Calculated properties

At the r2SCAN+rVV10 with HSE06 band edges level, cubic MgAg (111)/hexagonal WS2 (0001) (remark: this method failed a lab check: a barrier's change between two metals on one substrate) shows an electron barrier of 0.44 eV and a hole barrier of 1.06 eV.
According to r²SCAN, Ba2Zn3AlGe4 (space group P-4m2) has a bulk modulus of 61 GPa.
At the r²SCAN level, LiBF4 (space group P3121) shows a hole mass (along c) of 44 m_e.
At the r²SCAN level, the (101) surface plane of tetragonal lanthanum silver oxysulfide (LaAgOS) (space group P4/nmm) (S termination above AgO, from the bulk band edges) shows a surface electron affinity of 3.6 eV.
At the r²SCAN level, tetragonal Ba2MgAu3Ge4 (space group P-4m2) shows a mean Bader charge (Ba) of 1.29 e, a mean Bader charge (Mg) of 1.52 e, a mean Bader charge (Au) of -0.91 e and a mean Bader charge (Ge) of -0.34 e.
According to r²SCAN, orthorhombic Y2CoGe3 (space group Pmm2) has a plasma frequency of 2.49 eV, a rms Fermi velocity of 3.99 ×10⁵ m/s, a resistivity times mean free path of 35.1 ×10⁻¹⁶ Ω m², a lowest plasma frequency of 1.56 eV, a highest plasma frequency of 3.32 eV and a resistivity times mean free path along best axis of 22.2 ×10⁻¹⁶ Ω m².
According to rVV10, BaSr2I6 (space group R-3m) has an elastic constant C13 of 10.91 GPa, an elastic constant C33 of 17.74 GPa, an elastic constant C44 of 6.83 GPa and a Poisson's ratio (Hill average) of 0.315.
At the r2SCAN+rVV10 level, monoclinic GeTeSe (space group C2/m) shows a permittivity at 633 nm (ε1) of 10 and a permittivity at 633 nm (ε2) of 6.5.
According to PBEsol, the (001) surface plane of orthorhombic TaNb5Ru6 (space group Immm) (12.6 Å film) has a density of states within about 0.2 eV of the Fermi level of 0.902 states/eV per atom.
At the r2SCAN+rVV10 level, rhombohedral K2PbNp3S8 (space group R3m) shows a field gradient Vzz (Pb) of -0.30 ×10²¹ V/m² and a field gradient's asymmetry (Pb) of 0.41.
According to r2SCAN+U, rhombohedral EuMn(CO3)2 (space group R-3) has a mean Bader basin volume (Eu) of 18.7 Å³, a mean Bader basin volume (Mn) of 10.0 Å³, a mean Bader basin volume (C) of 3.3 Å³ and a mean Bader basin volume (O) of 14.3 Å³.
According to r²SCAN, Zr3Pd (space group Cmcm) has a colour CIELAB (L*) of 82, a colour CIELAB (a*) of 1, a colour CIELAB (b*) of 0.00 and a colour CIELAB (C*) of 1.
In the lab, ScAl (Pm-3m) shows a = 3.388 Å. According to AM05, B2 ScAl (space group Pm-3m) has a lattice constant a of 3.346 Å.
At the r²SCAN level, Hf4CrGa3N (space group P-31m) shows a density of 11.32 g/cm³, an energy above competing phases of -6 meV/atom, a cohesive energy of 5.53 eV/atom and a states at Fermi level of 0.25 per eV per atom.
At the r²SCAN level, O vacancy (Vac_O) diffusion in θ-aluminum oxide (doubly positive) (remark: not checked against measurements) shows a migration barrier (one hop, over the shortest distance, 2.54 Å) of 1.87 eV.
According to GFN1-xTB (tight binding), tetragonal Nb7Au (space group P4/mmm) has a lowest optical phonon at the zone centre (negative if imaginary) of 47.32 cm⁻¹.
At the r2SCAN+rVV10 with HSE06 band edges level, rhombohedral SrCN2 (01-12)/tetragonal PbTiO3 (100) shows a valence offset (film less substrate) of 0.12 eV and a conduction offset (film less substrate) of 1.67 eV.
At the HSE06 level, C7H5F2NO (space group P21) shows a calculated band gap of 4.8 eV.
At the HISS level, orthorhombic ordered TlAuSe1.5S0.5 (space group Amm2) shows a volume of 27 Å³/atom.
At the r²SCAN level, orthorhombic TiZnGaAl (space group Pmmm) shows an interband ε2 (0.5 eV) of 12, an interband ε2 (0.75 eV) of 12, an interband ε2 (1 eV) of 12, an interband ε2 (1.25 eV) of 14, an interband ε2 (1.5 eV) of 18 and an interband ε2 (2 eV) of 21.
According to r2SCAN+rVV10, Fm-3m TaC(100) on Pm-3m Ca3BiN(100) has a shortest distance across of 1.87 Å and an interface dipole of 1.52 eV.
At the r²SCAN level, Aurivillius-phase SrBi2Ta2O9 (space group Cmc21) shows a largest shear thickness coupling k2 of 25.7 %, a largest clamped film e31f of 2.22 C/m² and a largest harvesting figure of 6.6 GPa.
At the r²SCAN level, orthorhombic La2MnO2Se2 (space group Cmc21) shows a vibrational free energy (50 K) of 37 meV/atom, a vibrational free energy (100 K) of 33 meV/atom, a vibrational free energy (200 K) of 14 meV/atom, a vibrational free energy (298 K) of -15 meV/atom, a vibrational free energy (600 K) of -144 meV/atom and a vibrational free energy (1000 K) of -375 meV/atom.
At the r²SCAN level, orthorhombic ZrPS (space group Immm) shows a mean Bader charge (Zr) of 1.98 e, a mean Bader charge (P) of -0.88 e and a mean Bader charge (S) of -1.10 e.
At the r2SCAN+U level, A-site-ordered perovskite BaLaCo2O6 (space group P4/mmm) shows an electrons per atom (filled shells, Co 3d) of 6.8, a band centre from the Fermi level (filled shells, Co 3d) of -5.20 eV, an electrons per atom (filled shells, O 2p) of 5.0 and a band centre from the Fermi level (filled shells, O 2p) of -2.62 eV.
According to r2SCAN+rVV10, orthorhombic Li2S2O6·2H2O (space group Pnma) has an elastic constant (C44) of 25.7 GPa, an elastic constant (C55) of 24.4 GPa and an elastic constant (C66) of 17.9 GPa.
At the HSE06 level, the Ge 3d5/2 core level of orthorhombic copper germanate (space group Pmma) shows a binding energy from the valence band top of 29.18 eV.
According to r²SCAN, monoclinic RhPtCu3 (space group C2/m) has a field gradient Vzz (Rh) of -4.90 ×10²¹ V/m² and a field gradient's asymmetry (Rh) of 0.79.
At the r2SCAN+rVV10 level, monoclinic Ba2Hg3Sb2 (space group C2/m) shows a formation energy of -0.7 eV/atom.
According to r²SCAN, orthorhombic ScZr14Nb (space group Amm2) has a plasma frequency of 2.26 eV, a rms Fermi velocity of 2.02 ×10⁵ m/s, a resistivity times mean free path of 21.4 ×10⁻¹⁶ Ω m², a lowest plasma frequency of 1.71 eV, a highest plasma frequency of 2.49 eV and a resistivity times mean free path along best axis of 16.9 ×10⁻¹⁶ Ω m².
At the TASK level, C8H6I4 (space group P-1) (at 6 GPa) shows an electron effective mass of 1.43 m_e.
At the HSE06 + SOC level, Ba2ZnSbN (space group P21/m) shows a undoped conductivity over relaxation time (best conducting, 600 K) of 0.0026 ×10¹⁸ per Ω m s, a undoped conductivity over relaxation time (best conducting, 900 K) of 0.10 ×10¹⁸ per Ω m s, a undoped conductivity over relaxation time (second, 600 K) of 0.00062 ×10¹⁸ per Ω m s, a undoped conductivity over relaxation time (second, 900 K) of 0.022 ×10¹⁸ per Ω m s, a undoped conductivity over relaxation time (third, 600 K) of 0.00024 ×10¹⁸ per Ω m s and a undoped conductivity over relaxation time (third, 900 K) of 0.0083 ×10¹⁸ per Ω m s.